- rhombohedral BiTlSe2 [R-3m]: DFT (PBEsol) length of lattice vector a 4.240 angstrom, lattice parameter c 22.17 angstrom, ρ 8.246 g cm⁻³, average nearest-neighbor distance 3.010 angstrom [experimental value: a = 4.24, c = 22.33 Å (rhombohedral, hexagonal axes)]
- Na2ZnBeF6 [Fm-3m]: r²SCAN+U shear elastic modulus 35.4 GPa, tensile modulus 95 GPa
- monoclinic NiCoW2Si2 [P21/m]: DFT (r2SCAN) ρ 12.44 g cm⁻³, E_hull (compound itself excluded from the hull) 14 meV per atom, cohesive energy 6.16 eV/atom, DOS at E_F 0.42 per eV per atom
- MgCo3B2 [P6/mmm]: DFT (PBE) ρ 6.06 g cm⁻³, E_hull (compound itself excluded from the hull) -14 meV per atom, cohesive energy 5.13 eV/atom, DOS at E_F 0.32 per eV per atom
- tetragonal PdAgF3 [I4/mcm]: hybrid DFT (HSE06) calculated minimum vertical gap between the valence and conduction bands 3.24 eV
- wurtzite InSb [P63mc], started as wurtzite: DFT (PBEsol) Hill shear modulus 20.06 GPa, VRH Young's modulus 52.05 GPa, E − E_ZB 11.64 meV per atom, ν_VRH 0.297, Vickers hardness (empirical model) 3.029 GPa, isotropic aggregate V_P 3.503 km/s [experimental value: InSb (F-43m): shear modulus = 23 GPa (isotropic average), Poisson's ratio = 0.298 (isotropic average of measured elastic constants), longitudinal speed of sound = 3.59 km/s (293 K); InSb (sphalerite, F-43m): Vickers hardness = 2.2 GPa (50 g load); InSb (zincblende, F-43m): Young's modulus = 61.9 GPa (isotropic polycrystal average)]
- cubic Li2AgAu [Fm-3m], lattice parameters set to AuAgZn2 values: vdW-DF-cx calculated electronic band gap 0.00 eV
- tetragonal SnSiGe2 [P-4m2]: DFT (PBE) elastic stiffness constant C44 47.15 GPa
- Hg2NbOF5 [P1]: r²SCAN+D4 cell volume per atom 16.9 Å³/atom
- β-cristobalite SiO2 [I-42d], ε = +2% along [001], all other strain components zero: DFT (PBEsol) hole conductivity effective mass (directional harmonic mean) 2.932 m0, strain energy 1.461 meV per atom, applied uniaxial stress (σ > 0 for tension) 1.751 GPa
- monoclinic BiPbCsBr6 [P21], gap: HSE06, wavelength: 589, thickness: 500: r²SCAN+rVV10 with independent particles and HSE06's gap, where absorption reaches 1 per μm (remark: by direct transitions alone, 0.09 eV above the indirect gap) threshold energy hν for an absorption coefficient of 1 per micron 3.90 eV
- tetragonal GaAsO4 [P-421m]: hybrid DFT (HSE06) calculated electronic band gap 2.81 eV
- cubic AlLiS2 [F-43m]: DFT (r2SCAN) total magnetic moment per atom 0.00 Bohr magnetons per atom
- orthorhombic PdLi2O2 [Immm]: DFT (r2SCAN) bulk elastic modulus 102 GPa
- FeTiCl5 [C2/m]: r²SCAN+U+rVV10 maximum local magnetic moment 3.59 μB, magnetization 0.00 T, min(E_non-FM) − E_FM -5 meV per magnetic atom
- Rh2TaSbO8 [Cmm2]: DFT (r2SCAN) total magnetic moment per atom 0.00 Bohr magnetons per atom